Calculated properties

Formula & Space group & System & Theory & Remark & Result & experimental value \\
\hline
C$_{18}$H$_{30}$O$_{24}$Zn$_3$ & C2 & - & r²SCAN+rVV10 & - & nearest-neighbour bond length d(H–O) 0.97 Å; nearest-neighbour bond length d(H–C) 1.08 Å; nearest-neighbour bond length d(C–O) 1.26 Å; C–C nearest-neighbor distance 1.39 Å; nearest-neighbour bond length d(Zn–O) 2.02 Å & - \\
As$_2$F$_{14}$H$_2$Hg & P-1 & - & r²SCAN+rVV10 & - & H quadrupolar coupling magnitude 0.225 MHz; maximum hydrogen nuclear quadrupole resonance (NQR) frequency 0.170 MHz & - \\
K4CaCl6 & R-3c & - & r²SCAN+rVV10 & - & electron effective mass for density of states calculations 0.46 mₑ; 300 K effective density of conduction-band states N$_C$ 7.8e+18 per cm³; gap to the next-higher conduction band 0.92 eV; hole effective mass 13 mₑ; m$_h$* (DOS) 20 mₑ; 300 K effective density of valence-band states N$_V$ 2.2e+21 per cm³ & - \\
GaNiPtSc & P-3m1 & - & DFT-r2SCAN & - & Sc 3d projected DOS at the Fermi level (states/eV per Sc atom) 0.61; Ni 3d projected DOS at the Fermi level (states/eV per Ni atom) 0.54; Pt 5d projected DOS at the Fermi level (states/eV per Pt atom) 0.17; Ga 4s projected DOS at the Fermi level (states/eV per Ga atom) 0.037; Ga 4p projected DOS at the Fermi level (states/eV per Ga atom) 0.63 & - \\
AsAuBi$_2$ & R-3m & - & r²SCAN+rVV10 & - & ρλ along the worst axis 8.98 ×10⁻¹⁶ Ω m² & - \\
NaTlF4 & P4/mmm & - & r²SCAN+rVV10 & - & magnetic moment per atom 0.00 μB per atom & - \\
Ni2GeO4 & Fd-3m & at 8 GPa & HSE12s & without LO-TO splitting & maximum zone-center phonon frequency (no LO-TO splitting) 839 cm⁻¹ & - \\
Cd$_2$S$_3$Zn & Imm2 & point defect V$_\text{Zn}$, in the growth that favours it most & r²SCAN with HSE06 band edges & further charges may be stable & formation energy (charge -2, Fermi level at VBM) 4.40 eV & - \\
LuScCu2O2Se2 & P4mm & - & DFT-r2SCAN & - & V/N 15.3 Å3/atom & - \\
As$_4$Ba$_3$Mg$_2$ & C2/m & - & SOGGA & without LO-TO splitting & maximum zone-center phonon frequency (no LO-TO splitting) 269 cm⁻¹ & - \\
O$_2$Se & Pmc2$_1$ & +1.5% biaxial strain in the (100) plane & MACE-MPA-0+D3(BJ) (machine-learned potential) & - & V/N 15.2 Å3/atom & unstrained O2Se (P42/mbc): volume = 14.65 Å³/atom (173 K, diffraction) \\
ordered W$_{0.25}$Mo$_{0.75}$S$_2$ & P-6m2 & - & HSE06+D3(BJ) & - & frequency of the lowest Γ-point optical mode (negative values denote imaginary frequencies) 26.36 cm⁻¹ & - \\
GaNOZn & Pmc2$_1$ & at 600 K & DFT-r2SCAN & - & cubic anharmonicity of the forces at classical thermal amplitudes as a percentage of the harmonic term 25; percent 4-phonon contribution to τ⁻¹ of heat-carrying phonons 14; percentage contribution of tunneling to thermal conductivity 2 & - \\
GaMn$_3$Ni$_4$ & I4/mmm & - & r²SCAN with spin–orbit coupling & - & spin magnetization μ₀M 1.68 T & - \\
Cu2GaAlSe2S2 & P1 & - & WC & - & V/N 20.1 Å3/atom & - \\
Ca$_2$Ga$_2$O$_5$ & Ima2 & (010) face, top layer half a plane of O, then O & DFT-r2SCAN & - & occupied surface-state level above the bulk VBM 0.16 eV; lowest empty surface level below the bottom of the conduction band 0.14 eV; directionally averaged tensile surface stress 0.4 N/m & - \\